compound, symmetry, case, method, remark, result, experiment
W₃Fe₅, R32, -, r²SCAN, -, net magnetization 1.23 μ_B/atom, -
TiSi₂(001) (Cmcm) grown on HgCdO₂(111̄) (C2/m), -, -, r2SCAN+rVV10, -, shortest nearest-neighbour distance across the interface 1.64 Å; interface dipole -0.31 eV, -
CrCoS₂, P4̄m2, -, r2SCAN+rVV10, -, cobalt electric field gradient (V_zz) -2.59 ×10²¹ V/m²; asymmetry parameter of the electric field gradient at Co 0.00; abs(C_Q) for Co 26.3 MHz; highest NQR transition frequency for Co 5.63 MHz; chromium electric field gradient (V_zz) 3.06 ×10²¹ V/m²; asymmetry parameter of the electric field gradient at Cr 0.00, -
Y₆As₂SbBi₃, C2/m, -3% uniaxial strain parallel to [100], r²SCAN, -, a-axis lattice constant 18.36 Å; lattice parameter b 4.348 Å; length of lattice vector c 8.705 Å; mass density 6.999 g cm⁻³; mean nearest-neighbor separation 2.951 Å; smallest first-neighbour distance of arsenic 2.876 Å, -
Cd₂BaCs₂S₄, C2/m, -, r²SCAN, -, CBM effective mass 0.32 m_0, -
SmMgPd, P-62m, -, r²SCAN, -, bulk modulus 72 GPa, -
Ni₁₅TaGe₄, P4/mmm, -, r²SCAN, -, free-carrier plasma energy without interband screening 1.95 eV; minimum unscreened plasma energy over polarizations 1.28 eV; lowest plasmon energy ħω_pl 18.34 eV; localized surface plasmon resonance quality factor −ε_1/ε_2 at 633 nm 0.42; solar absorptance of an opaque sample 36 %; daylight transmittance of a 10 nm film 19 %, -
Ir₄La₃P₄, Immm, "neutral interstitial nitrogen atom (Nᵢ), relative to the pure elements, supercell of 33 atoms", MACE-MPA-0 (machine-learned potential), -, defect formation energy 0.63 eV, -
Sr₆BiAlB₆O₁₈, R3̄, hole carriers, r2SCAN+SOC, -, thermopower S with 1e+18 carriers/cm³ at 600 K 733 μV/K; thermopower S with 1e+19 carriers/cm³ at 600 K 534 μV/K; thermopower S with 1e+20 carriers/cm³ at 600 K 335 μV/K; thermopower S with 1e+21 carriers/cm³ at 600 K 124 μV/K, -
Ir₂Se₃, R3̄c, -, r²SCAN, -, Frohlich constant for electrons 0.059; electron polaron stabilization energy 1.8 meV; electron polaron mass 0.90 m_0; α_h 0.037; polaron binding energy for holes 1.1 meV; m_pol (holes) 0.37 m_0, -
Zn₅Pd₄Ni, P4/mmm, -, r²SCAN, -, density of states at the Fermi level 0.33 per eV per atom, -
Heusler LiPd2Ge, Fm-3m, -, r²SCAN, -, modulus of rigidity 33.6 GPa; Young's modulus 93.2 GPa; Poisson's ratio (μ) 0.39; mass density 8.88 g cm⁻³; bulk modulus (K) 135 GPa; A^U 6.5, -
FeMg₂H₆, Fm3̄m, -, r²SCAN, -, mean atomic volume 7.1 Å³/atom, volume 7.38 Å³/atom (diffraction)
BaNb₇O₉(001) (P4/mmm) grown on AuSn(101̄1) (P6₃/mmc), -, -, r2SCAN+rVV10, -, interfacial work of separation 1.10 J m-2; shortest nearest-neighbour distance across the interface 2.20 Å; ΔΦ (film relative to the substrate) -3.43 eV, -
BeLiKF₄, P6₃, hole carriers, HSE06+SOC, "The holes are so heavy that they may hop rather than move in bands, which the calculation assumes", thermopower S with 1e+18 carriers/cm³ at 600 K 863 μV/K; thermopower S with 1e+19 carriers/cm³ at 600 K 664 μV/K; thermopower S with 1e+20 carriers/cm³ at 600 K 466 μV/K; thermopower S with 1e+21 carriers/cm³ at 600 K 266 μV/K, -
YBaS₂F, P4/mmm, -, r2SCAN and r2SCAN+rVV10, -, ε_∞ 4.53; refractive index 2.13; birefringence magnitude 0.247; reflectance R (hν < E_g) 0.130; electronic polarizability 15.8 Å³ per formula unit; highest polar LO phonon frequency 518 1/cm, -